Computed values

## ScMgRhPt in P4/nmm, #129
r²SCAN results
volume per atom: 16 Å³/atom

## Mn2NCl in Pna21, #33
PBE results
volume per atom: 17 Å³/atom

## LiPt7 in Fm-3m, #225
r²SCAN results
volume per atom: 15 Å³/atom
measured: volume = 14.41 Å³/atom (diffraction)

## NiMnF6 in R-3, #148
r2SCAN+U results
volume per atom: 11 Å³/atom

## RbTlSbF5 in Cm, #8
r2SCAN+rVV10 results
volume per atom: 18 Å³/atom

## Cs2MgBrCl3 in Pnma, #62
HSEsol results
volume per atom: 36 Å³/atom

## wurtzite CdS in P63mc, #186, pressurized to 2 GPa
Stillinger-Weber (force field) results
volume per atom: 24 Å³/atom
measured: CdS (P63mc) at ambient pressure: volume = 25.12 Å³/atom (diffraction)

## Lu2Te3 in R-3c
r2SCAN+rVV10 results
volume per atom: 33 Å³/atom

## Si2H3F5 in R3m
optB86b-vdW results
volume per atom: 15 Å³/atom

## ZrInN2 in P4/mmm
LDA results
volume per atom: 12 Å³/atom

## Li2AgGe2 in I41/amd
r²SCAN results
volume per atom: 17 Å³/atom

## 2H-AlP
SevenNet-l3i5 (machine-learned potential) results
volume per atom: 21 Å³/atom

## LaPdSb in P63mc, #186
r2SCAN+rVV10 results
volume per atom: 25 Å³/atom

## PdGeS3 in C2/m
HSE06 results
volume per atom: 27 Å³/atom

## RbO3Br in R3m, #160
PBEsol results
volume per atom: 18 Å³/atom

## ZrSiC2 in P3m1, #156, [11-20] axis strained uniaxially by +2.4%
PET-OMat-S (machine-learned potential) results
volume per atom: 14 Å³/atom